* SnBeAg2Te4 (No. 121): r2SCAN with spin–orbit coupling (remark: The undoped crystal's own electrons and holes change the coefficient by 10 μV/K or more up to 10²⁰ per cm³ at 300 K, up to 10²⁰ at 600 K and up to 10²¹ at 900 K, and the second set's often at heavier doping and lower temperature too. Those values, of which some even have their sign reversed, hang on the overlap, and on giving electrons and holes the same relaxation time. r2SCAN can close a real gap) 300 K intrinsic carrier concentration 6.1e+19 cm⁻³, 600 K intrinsic carrier concentration 9.5e+19 cm⁻³, 900 K intrinsic carrier concentration 1.5e+20 cm⁻³
* rock-salt YN (Fm-3m): r2SCAN+D3 a 4.879 angstrom [observed: a = 4.877 Å (NaCl type, 296 K)]
* Mg2NiRh5B2 (P4/mbm), dilute Cr solute: r²SCAN (remark: it replaces Ni; with a chemical potential of -0.33 eV for the replaced atom) heat of solution ΔH_sol from the pure element -0.44 eV
* Cu4TlS3 (1 0 1) (No. 123), outermost layer half a layer of Tl, subsurface Cu: r²SCAN workfunction 4.6 eV
* Pu3PaK4O12 (No. 139): r²SCAN magnetization 0.11 T
* ordered GaSb0.5P0.5 (No. 122): r²SCAN shear elastic modulus 44.9 GPa, Young's modulus E 110 GPa, Poisson coefficient 0.23, ρ 5.03 g cm⁻³, inverse volume compressibility 68.1 GPa, universal anisotropy factor AU 0.41
* β-Si3N4 (P63/m), P on Si's site next to Si on N's site: HSE06 (remark: P_Si–Si_N(+2) can rearrange into a lower defect; the host may rearrange around P_Si–Si_N(+2); P_Si–Si_N can rearrange into a lower defect) metastable (+/2+) double donor level above the valence band 2.84 eV, metastable (+/2+) double donor level below the conduction band 2.93 eV
* Be2SnSiP4 (I-4): r2SCAN with spin–orbit coupling 600 K intrinsic carrier concentration 4.3e+14 cm⁻³, 900 K intrinsic carrier concentration 4.2e+16 cm⁻³
* CaHgPb (P63/mmc): r²SCAN (ρλ)_max (worst transport axis) 32.6 ×10⁻¹⁶ Ω m²
* Sn3Ti2S4Se6 (No. 8), 2D sheet, 1 monolayer: r2SCAN+D3(BJ) cleaving energy 0.3 J/m^2
* C14 Fe2Ti: r²SCAN volume 13 Å³ per atom [observed: volume = 12.89 Å³/atom (diffraction)]
* NiCuF6 (No. 148): r²SCAN (remark: the magnetic order is undecided) maximum local moment m_max 1.04 μB, magnetization 0.13 T, ferromagnetic stabilization energy relative to the lowest competing magnetic order -131 meV per magnetic atom
* wurtzite-derived Mg2SbN3 (Cmc21): G0W0 with spin-orbit coupling theoretical band gap Eg 3.1 eV
* Rb3ZrS3 (C2/m): r2SCAN+rVV10 electron effective mass at 9° from [10−1] 0.60 m₀, conduction-band effective mass along b 0.71 m₀, electron effective mass at 2° from [101] 1.1 m₀
* BaSCl (Immm): r2SCAN+rVV10 electron DOS effective mass 2.6 m₀, effective density of states in the conduction band at 300 K 1.1e+20 cm⁻³, energy separation to the next conduction band 0.29 eV, valence-band hole effective mass 2.5 m₀, hole DOS effective mass 4.9 m₀, valence band effective density of states Nv at 300 K 2.7e+20 cm⁻³
* WC(10-10)/Ta(100): r2SCAN+rVV10 interface separation energy 5.21 J/m^2, smallest cross-interface atomic separation 2.07 angstrom, interfacial contact potential 1.41 eV
* marcasite-type cobalt diarsenide: r2SCAN with spin–orbit coupling (remark: The undoped crystal's own electrons and holes change the coefficient by 10 μV/K or more up to 10²¹ per cm³ at 300 K, up to 10²¹ at 600 K and up to 10²¹ at 900 K, and the second set's often at heavier doping and lower temperature too. Those values, of which some even have their sign reversed, hang on the overlap, and on giving electrons and holes the same relaxation time. r2SCAN can close a real gap. HSE06 gives these bands no gap) undoped electrical conductivity over relaxation time along the a axis at 300 K 100 ×10¹⁸ per Ω m s, undoped electrical conductivity over relaxation time along the a axis at 600 K 100 ×10¹⁸ per Ω m s, undoped electrical conductivity over relaxation time along the a axis at 900 K 100 ×10¹⁸ per Ω m s, ratio of b-axis electrical conductivity to relaxation time at 300 K without doping 96 ×10¹⁸ per Ω m s, ratio of b-axis electrical conductivity to relaxation time at 600 K without doping 96 ×10¹⁸ per Ω m s, ratio of b-axis electrical conductivity to relaxation time at 900 K without doping 97 ×10¹⁸ per Ω m s
* amorphous GeAsSe (atomic ratio Ge:As:Se = 32:28:40): r2SCAN+rVV10 (remark: a learned potential made the glass) constant-volume specific heat (harmonic approximation, 100 K) 0.220 J g⁻¹ K⁻¹, constant-volume specific heat (harmonic approximation, 150 K) 0.268 J g⁻¹ K⁻¹, constant-volume specific heat (harmonic approximation, 200 K) 0.291 J g⁻¹ K⁻¹, constant-volume specific heat (harmonic approximation, 250 K) 0.304 J g⁻¹ K⁻¹, constant-volume specific heat (harmonic approximation, 300 K) 0.311 J g⁻¹ K⁻¹, constant-volume specific heat (harmonic approximation, 400 K) 0.319 J g⁻¹ K⁻¹
* Ta6Ca4O19 (No. 197): HSE06 (remark: without LO-TO splitting) highest phonon wavenumber at q = 0 (without LO–TO splitting) 841 cm^-1
* SiGe(110)/Ge(110): r2SCAN+rVV10 interface separation work (W_sep) 2.87 J/m^2, min. cross-interface atomic distance 2.40 angstrom, interface dipole 0.02 eV
* Zr4AlN2 (P63/mmc), (10-10) surface: r²SCAN workfunction 3.6 eV
* SrK4Si3O9 (No. 40): r²SCAN convex hull distance ΔE_hull 0.0 meV per atom, crystal binding energy relative to isolated atoms 5.40 eV/atom, ρ 3.01 g cm⁻³
* Sc8C3OSe4 (No. 166): r²SCAN CIE 1976 lightness 66, colour parameter a* -5, color parameter b* 2, C* 5
* Li2PaSe3 (Immm): r2SCAN+rVV10 minimum Li–Se interatomic distance 2.80 angstrom, minimum Pa–Se interatomic distance 2.84 angstrom